DFT results

Crystal, Space group, Case, lab value, Method, Remark, Phonon-limited resistivity at 300 K [μΩ cm]
NbTaP2, "P-6m2, #187", -, -, DFT-r2SCAN, doubtful, 22.0
Mo, -, "+1.6% biaxial strain in (001), no Poisson relaxation", unstrained Mo (Im-3m): resistivity = 5.2 μΩ cm (bulk), DFT-r2SCAN, -, 6.2
fluorite-type Sn2Pt, -, "+3% strain along [111], no Poisson relaxation", -, DFT-PBEsol, -, 13.0
MoP, P-6m2, at 4 GPa, -, DFT-r2SCAN, -, 10.5
ZnNiLi, "Imm2, #44", -, -, DFT-PBEsol, -, 7.2
NiSi2, "Fm-3m, #225", at 8 GPa, NiSi2 (Fm-3m) at ambient pressure: resistivity = 50 μΩ cm, DFT-PBEsol, doubtful, 11.5
AlB2-type TiB2, P6/mmm, +1.2% uniaxial strain along [1-100], "unstrained TiB2 (P6/mmm): resistivity = 7.4 μΩ cm (polycrystal, 99% dense, 298 K, four-point ac impedance)", DFT-r2SCAN, -, 7.2
B2 TiRu, "Pm-3m, #221", -, -, DFT-PBEsol, -, 5.2
AlB2-type YB2, -, -1% [11-20] uniaxial strain, unstrained YB2 (P6/mmm): resistivity = 39 μΩ cm (298 K), DFT-r2SCAN, -, 14.3
omega-phase Ti, -, -0.5% (0001) biaxial strain, unstrained Ti (hexagonal): resistivity = 42 μΩ cm (ideal (bulk) value), DFT-PBEsol, -, 47.3
SnAgAuIn, "P3m1, #156", -, -, DFT-PBEsol, -, 10.9
TiTaB4, P6/mmm, -, -, DFT-PBEsol, -, 5.1
fcc Zr, -, -, "Zr (α, P63/mmc): resistivity = 41 μΩ cm (293 K)", DFT-r2SCAN, -, 34.8
Mo2TiTa, "P2/m, #10", -, -, DFT-PBEsol, -, 17.9
Zr2SbP, "P6_3/mmc, #194", -, -, DFT-PBEsol, -, 26.5
PdBaC3, "P6/mmm, #191", -, -, DFT-r2SCAN, -, 12.8